Calculated properties

compound; space group; system; theory; result; measured
NiZnGa; Amm2; -; r2SCAN meta-GGA; volume 14.8 A^3/atom; -
BiCd2KCsSb; P3m1, trigonal; -; r²SCAN+rVV10; "mean atoms-in-molecules (AIM) charge on Cs 0.72 e; mean atoms-in-molecules (AIM) charge on K 0.77 e; mean atoms-in-molecules (AIM) charge on Cd 0.13 e; mean atoms-in-molecules (AIM) charge on Bi -0.82 e; mean atoms-in-molecules (AIM) charge on Sb -0.92 e"; -
Hf3Ba2O8; C2/m, monoclinic; (110) facet, outermost layer O, subsurface O and Ba, from the bulk band edges; HSE06 hybrid DFT; surface EA 0.50 eV; -
BaNiCuSb2; I-4m2; -; r2SCAN meta-GGA; calculated band-gap energy 0.00 eV; -
Ca2SCl2; R-3m; -; r²SCAN+rVV10; "formation energy relative to the convex hull 21 meV atom⁻¹; cohesive energy E_c 4.68 eV/atom; density 2.38 g cm⁻³"; -
Bi2IrO6; P42/mnm; (101) surface; r2SCAN meta-GGA; surface energy σ 0.52 J/m^2; -
ZrFeKSe3; P2_1/m, monoclinic; -; r²SCAN+rVV10; "K 3p electron count per atom (filled states) 6.0; mean energy of the filled potassium 3p states measured from the valence band edge -14.48 eV; Fe 3d electron count per atom (filled states) 6.6; mean energy of the filled iron 3d states measured from the valence band edge -2.59 eV; Zr 4d electron count per atom (filled states) 2.8; Se 4p electron count per atom (filled states) 4.8"; -
Mn4FrO8; C2/m, monoclinic; -; HSE06 hybrid DFT; calculated min. direct gap 1.77 eV; -
Gd3Ga5O12; Ia-3d; -; r2SCAN meta-GGA; "average linear thermal expansion coefficient at 100 K 2.9 ppm/°C; average linear thermal expansion coefficient at 200 K 5.6 ppm/°C; average linear thermal expansion coefficient at room temperature 7.1 ppm/°C; average linear thermal expansion coefficient at 400 K 7.8 ppm/°C; average linear thermal expansion coefficient at 500 K 8.2 ppm/°C; average linear thermal expansion coefficient at 700 K 8.6 ppm/°C"; linear thermal expansion coefficient 7.5 10⁻⁶/K (295 K)
GaY6ScN8; P3m1, trigonal; on the lattice of ScIn6GaN8; r2SCAN meta-GGA; electron effective mass 0.36 mₑ; -
ZnHg2S3; Cmc2_1, orthorhombic; nitrogen-for-sulfur substitution (N(S)), site 4a at 0 0.36 0.85, in the growth that favours it most; r²SCAN with HSE06 band edges; "formation energy in the +2 charge state with the Fermi level at the valence band maximum 3.29 eV; formation energy in the +1 charge state with the Fermi level at the valence band maximum 3.57 eV; formation energy in the -1 charge state with the Fermi level at the valence band maximum 4.46 eV"; -
Ag2ZnSiTe4; I-42m; -; r²SCAN+rVV10; "silicon electric field gradient (V_zz) 0.24 ×10²¹ V/m²; quadrupole asymmetry parameter for silicon 0.00; tellurium electric field gradient (V_zz) 42.6 ×10²¹ V/m²; quadrupole asymmetry parameter for tellurium 0.61"; -